Benchmark for rock-salt SrS (Fm-3m)

Direct gap: calculated: SCAN 3.39 eV; DFT-PBEsol 2.77 eV; mBJ 4.08 eV; PBE+D3 2.94 eV; DFT-HSE06 3.98 eV; PBE0 4.69 eV; vdW-DF3-opt2 2.84 eV; DFT (LDA) 2.66 eV; PBEsol+D3(BJ) 2.68 eV; DD-r2SCANH with spin-orbit coupling, on the r2SCAN+rVV10 structure 4.77 eV; DFT-PBE 2.98 eV; optB86b-vdW 2.89 eV; DFT-r2SCAN 3.38 eV; LC-ωPBE, on the r2SCAN+rVV10 structure 8.99 eV | experiment: 4.83 eV (smallest direct gap, NaCl type, single crystal, 2 K, direct gap at X point)
Heat capacity at 300 K: calculated: DFT-PBEsol 48.1 J/(K mol SrS); DFT-PBE 48.4 J/(K mol SrS); DFT (LDA) 47.82 J/(K mol SrS); r2SCAN, quasi-harmonic to first order, at constant pressure 48 J/(K mol SrS); PBEsol, quasi-harmonic to first order, at constant pressure 48.2 J/(K mol SrS); DFT-r2SCAN 48 J/(K mol SrS); PET-OMAD-S (machine-learned potential) 48.26 J/(K mol SrS) | experiment: 48.7 J/(mol K) (heat capacity, 298 K); 11.64 cal/(mol K) (heat capacity, 293 K); 49 J/(mol K) (heat capacity); 48.6 J/(mol K) (heat capacity, cubic)
Lattice constant a: calculated: rev-vdW-DF2 6.008 Å; PBE0 6.034 Å; DFT-r2SCAN 6.047 Å; DFT (LDA) 5.904 Å; DFT-HSE06 6.033 Å; AM05 5.998 Å; DFT-PBEsol 5.976 Å; HSEsol 5.977 Å; r2SCAN+D4 6.026 Å; r2SCAN+D3 6.01 Å; rVV10 6.05 Å; B3LYP 6.106 Å; DFT-PBE 6.062 Å; PBE+D3 5.984 Å | experiment: 6.019 Å; 6.02 Å (298 K); 6.02 Å
Density: calculated: DFT-HSE06 3.616 g/cm³; HSE06+D3 3.79 g/cm³; r2SCAN+rVV10 3.65 g/cm³; optB86b-vdW 3.68 g/cm³; DFT-PBE 3.569 g/cm³; DFT-PBEsol 3.724 g/cm³; DFT-r2SCAN 3.6 g/cm³; DFT (LDA) 3.852 g/cm³ | experiment: 3.7 g/cm³ (cubic, 288 K); 3.643 g/cm³
Melting point: calculated: DFT-r2SCAN 2638 K | experiment: 2226 °C, or 2499 K (cubic); 2227 °C, or 2500 K (cubic)
Thermal expansion at 300 K: calculated: DFT-PBE 14.51 10⁻⁶/K; DFT-r2SCAN 12.88 10⁻⁶/K; PET-OMAD-S (machine-learned potential) 14.31 10⁻⁶/K; DFT (LDA) 12.23 10⁻⁶/K; PBEsol, quasi-harmonic to first order 13.4 10⁻⁶/K; r2SCAN, quasi-harmonic to first order 13 10⁻⁶/K; PBEsol, fully quasi-harmonic 14.3 10⁻⁶/K; r2SCAN, fully quasi-harmonic 13.9 10⁻⁶/K; DFT-PBEsol 13.35 10⁻⁶/K | experiment: 14 10⁻⁶/K (rock salt, 298 K)
TO phonon: calculated: DFT-PBEsol 184 cm⁻¹; DFT-HSE06 181 cm⁻¹; MS2 190 cm⁻¹; DFT-PBE 172 cm⁻¹; SCAN 194 cm⁻¹; DFT-r2SCAN 184 cm⁻¹; optB86b-vdW 188 cm⁻¹; vdW-DF3-opt2 189 cm⁻¹; PBE+D3 187 cm⁻¹; vdW-DF2 173 cm⁻¹; PBE0 181 cm⁻¹; r2SCAN0 188 cm⁻¹; revTPSS 183 cm⁻¹; DFT (LDA) 193 cm⁻¹ | experiment: 194 cm⁻¹ (NaCl type); 185 cm⁻¹